Calculated properties

| Crystal | Symmetry | Case | Method | Remark | Result | experiment |
|---|---|---|---|---|---|---|
| CrSiF$_{6}$·4H$_{2}$O | P2$_{1}$/c | - | r2SCAN+U+rVV10 | - | computed energy band gap 2.68 eV | - |
| ZrFeBC | P4/nmm | - | r2SCAN | - | volume-normalised absorption cross-section of a small spherical particle in water over 400–700 nm 16 μm²/μm³; volume-normalised absorption cross-section of a small spherical particle in water over 700–1350 nm 4.2 μm²/μm³ | - |
| Ba$_{6}$Si$_{2}$O | P2$_{1}$/c | - | r2SCAN+SOC | - | SOC-induced valence-band spin splitting 0.00 meV; spin-splitting parameter α of the valence band 0.00 eV Å; conduction-band spin splitting 0.00 meV; spin-splitting strength α in the conduction band 0.00 eV Å | - |
| CuAu-ordered InAlAs$_{2}$ | P$\bar{4}$m2 | - | r2SCAN+rVV10 shifted to the HSE06 gap | - | ordinary refractive index at 589 nm 3.48; RI at 589 nm (along c) 3.56 | - |
| CdRuCl$_{6}$ | C2/m | - | r2SCAN+rVV10 | - | ΔH$_{f}$ -0.95 eV atom⁻¹ | - |
| CuB2SnO6 | #2 | S-for-O substitution (site 1 of 3), site fraction 1/18 | DD-RSH-CAM | doubtful | computed largest spacing between adjacent energy levels near the Fermi level 4.561 eV | - |
| tetragonal Cu$_{2}$WS$_{4}$(001)/cubic ZnSe(100) | - | - | r2SCAN+rVV10 | - | work per unit area to separate the interface into two free surfaces 0.413 J/m2; shortest interfacial contact distance 2.83 Å; interfacial dipole shift -0.940 eV | - |
| BeO | P6$_{3}$/m | - | r2SCAN | - | Be-site V$_{zz}$ 0.37 ×10²¹ V/m²; η of the EFG at Be 0.50; modulus of the beryllium nuclear quadrupole coupling e²Qq/h 0.473 MHz; highest pure quadrupole resonance frequency of beryllium 0.246 MHz; O-site V$_{zz}$ -1.65 ×10²¹ V/m²; η of the EFG at O 0.48 | BeO (P63mc): quadrupole coupling = 0.0394 MHz (for Be, for ⁹Be, by nuclear magnetic resonance, on a single crystal) |
| cubic Mo$_{3}$Ge(110) on top of trigonal SiO$_{2}$(01$\bar{1}$1) | - | - | r2SCAN+rVV10 with HSE06 band edges | this method failed a lab check: a barrier's change between two metals on one substrate | barrier height Φ$_{Bn}$ 2.83 eV; barrier height Φ$_{Bp}$ 5.04 eV | - |
| YLuMg2P2O2 | P2/m | - | PBEsol | - | electron band mass 0.38 m0 | - |
| RuLaBa2O6 | #12 | temperature: 300 K | r2SCAN | - | median MFP of heat-carrying phonons 2.4 nm; thermal-conductivity-weighted median phonon group velocity 2.0 km s⁻¹; median lifetime of heat-carrying phonons 1.4 ps | - |
| Ga$_{2}$AlTe$_{3}$ | C2/m | - | r2SCAN+rVV10 and r2SCAN | - | Fröhlich α (holes) 0.480; binding energy of the hole polaron 12 meV; hole polaron effective mass 0.56 m0; average ħω_LO 25 meV | - |
| BaSi2S5 | Fd-3m | - | r2SCAN+rVV10 | - | pressure derivative of the band gap -24.0 meV/GPa; computed band gap volume deformation potential 0.85 eV; computed direct-gap volume deformation potential a$_{V}$ 0.34 eV; bulk modulus B 35.6 GPa | - |
| thenardite-type Ag$_{2}$SO$_{4}$ | - | - | r2SCAN | - | stiffness matrix element C$_{44}$ 6.6 GPa; stiffness matrix element C$_{55}$ 14.9 GPa; stiffness matrix element C$_{66}$ 9.2 GPa | - |
| Rb6SnF12 | R-3 | - | HSE06 | - | computed energy band gap 0.00 eV | - |
| AuGaSe$_{2}$ | Ibam | temperature: 300 | Boltzmann equation in r2SCAN+rVV10 | - | κ$_{l}$,avg (300 K, phonon BTE, r2SCAN) 4.06 W/mK; smallest eigenvalue of the κ$_{L}$ tensor at 300 K (r2SCAN-BTE) 1.06 W/mK; highest-to-lowest directional ratio of lattice thermal conductivity κ$_{l}$ at 300 K obtained by solving the BTE with r2SCAN force constants 5.76; mean relative phonon linewidth at 300 K (BTE, r2SCAN) 1.57 %; off-diagonal fraction κ$_{OD}$/κ$_{L}$ at 300 K (BTE, r2SCAN) 1.33 % | - |
| La$_{6}$Ge$_{2}$SiTe$_{3}$ | C2/m | - | r2SCAN+rVV10 | - | barycentre of the filled part of the Te 5p band referenced to the Fermi energy -2.90 eV | - |
| MnFeN$_{2}$ | I$\bar{4}$2d | - | r2SCAN | - | L* value 71; CIELAB red-green coordinate a* 0.00; CIELAB yellow-blue coordinate b* 0.00; chroma (C*$_{ab}$) 0.00 | - |
| Sr2CoSi2O7 | P-421m | - | r2SCAN+U | - | Pugh ratio (K/G) 2.24; longitudinal sound velocity v$_{L}$ 6.19 km s⁻¹; transverse sound velocity 3.28 km s⁻¹; Debye sound velocity v$_{D}$ 3.66 km s⁻¹; Debye temperature T$_{D}$ 453 K; minimum lattice thermal conductivity 1.2 W/mK | - |
| CuZn2TeO6 | P21/c | - | r2SCAN | - | G 57.8 GPa; Young's modulus E 153 GPa; Poisson's ratio ν 0.32; volumetric mass density 6.48 g cm⁻³; bulk modulus B 127 GPa; elastic anisotropy index Aᵁ 1.5 | - |
| akimotoite (MgSiO3) | R-3 | - | PBEsol | - | unit cell dimension a 4.746 Å; unit-cell parameter c 13.592 Å | a = 4.722, c = 13.56 Å (ilmenite, hexagonal setting, powder X-ray diffraction) |
| Na$_{2}$PdP | Cmcm | (100) surface | r2SCAN+rVV10 | - | vacuum work function 2.42 eV | - |
| LaMg$_{3}$Ga$_{2}$ | C2/m | - | r2SCAN | - | spectral extent of optical hyperbolicity 0.00 eV; average interband contribution to Im(ε) in the 800–2500 nm range 38 | - |
| rhombohedral Ga$_{2}$O$_{3}$(01$\bar{1}$2) grown on t-ZrO$_{2}$(001) | - | - | r2SCAN+rVV10 with HSE06 band edges | - | barrier height for holes going from Ga$_{2}$O$_{3}$ to ZrO$_{2}$ 0.297 eV; barrier height for electrons going from ZrO$_{2}$ to Ga$_{2}$O$_{3}$ -0.761 eV | the interface of ZrO2 with Ga2O3: valence band offset = 0.3 eV (ZrO2's edge is the higher, single crystal, ZrO2 by ALD, XPS Kraut method), conduction band offset = 1.2 eV (ZrO2's edge is the higher, single crystal, ZrO2 by ALD, XPS Kraut method) |
| C$_{6}$H$_{10}$CoN$_{2}$O$_{8}$ | C2/c | - | r2SCAN+U+rVV10 | - | mean atomic volume 9.2 Å3/atom | volume = 9.51 Å³/atom (100 K, diffraction) |
| C$_{2}$H$_{7}$N$_{3}$O$_{2}$ | P$\bar{1}$ | at p = 1 GPa | rev-vdW-DF2 | - | electron band mass 3.28 m0 | - |
| Zn2GaPN4 | I-4 | - | r2SCAN | - | computed direct band gap 3.39 eV | - |
| CrF$_{5}$ | Pbcm | - | r2SCAN+U+rVV10 | - | Cr-site V$_{zz}$ 4.88 ×10²¹ V/m²; η of the EFG at Cr 0.38; modulus of the chromium nuclear quadrupole coupling e²Qq/h 17.7 MHz; highest pure quadrupole resonance frequency of chromium 9.05 MHz | - |
| Fe$_{3}$Pd$_{5}$ | Cmmm | - | r2SCAN | - | wavenumber shift per unit pressure of the highest-lying mode 2.9 cm-1/GPa; γ$_{i}$ of the highest-frequency mode 2.23; minimum mode Grüneisen parameter for frequencies at or above 50 cm-1 1.8; B 179 GPa | - |
| RuOF$_{3}$ | P2$_{1}$2$_{1}$2$_{1}$ | - | r2SCAN shifted to the HSE06 gap | - | RI (long-wavelength limit) 2.53; high-frequency dielectric constant 6.40; index of refraction at 589 nm 2.96; zero-frequency electronic birefringence Δn(0) 0.681; birefringence at 589 nm 1.145; photon energy hν at the 1 per micron onset of direct absorption 2.46 eV | - |
| Fe$_{2}$NiCuN | P4/mmm | - | r2SCAN | - | volumetric mass density 7.69 g cm⁻³ | - |
| Mg$_{2}$Sn$_{2}$AsP$_{3}$ | C2 | - | HSE06 | - | computed direct band gap 1.92 eV; computed E$_{g}$ (with SOC) 1.89 eV; computed direct gap E$_{g}$,dir with spin-orbit coupling included 1.89 eV | - |